r2SCAN meta-GGA predicts that H-LaBO3 (space group P2_1/m) has an electronic permittivity by r2SCAN of 3.48. DFT (PBEsol) gives cubic ZrN (+1.5% strain along [110], no Poisson relaxation) a density of states within about 0.2 eV of the Fermi level of 0.332 states/eV per atom, a mean Fermi velocity of 10.14 10⁵ m/s, a Drude plasma energy (mean over directions) of 8.786 eV, a resistivity times mean free path, ρλ (mean over directions) of 6.657 10⁻¹⁶ Ω m², an energy relative to the unstrained cell of 3.578 meV/atom and a uniaxial stress, positive in tension of 6.500 GPa. Experiment gives ZrN (Fm-3m) a plasma energy of 7.35 eV (film, 295 K, Drude-Lorentz fit to published optical spectra). r2SCAN+rVV10 predicts that Ba2Cu2ZrS5 (space group C2/m) has a magnetic moment of 0.00 μB per atom. r2SCAN meta-GGA predicts that Sc2Co3Si (space group P6_3/mmc) has a density of 5.90 g/cm³, an energy above competing phases of 14 meV/atom, a cohesive energy of 5.00 eV/atom and a states at Fermi level of 0.682 per eV per atom. r2SCAN+rVV10 gives Cs2TiS3 (space group Cmcm) a magnetic moment of 0.00 μB per atom. r2SCAN+rVV10 predicts that ZrCl (space group P4/nmm) has a density of 4.42 g/cm³, a cohesive energy of 4.60 eV/atom and a states at Fermi level of 0.383 per eV per atom. r2SCAN+rVV10 predicts that K4AgBr5 (space group I4/m) has a density of 3.42 g/cm³ and a cohesive energy of 3.07 eV/atom. DFT (PBEsol) predicts that rock-salt MgSe has a mean electronic relative permittivity of 6.709, a long-wavelength refractive index (mean over directions) of 2.590 and a birefringence (extraordinary less ordinary index) of 0.000. Experiment gives it an electronic permittivity of 5.95 (rock-salt) and a refractive index of 2.44 (rock salt, at 589 nm).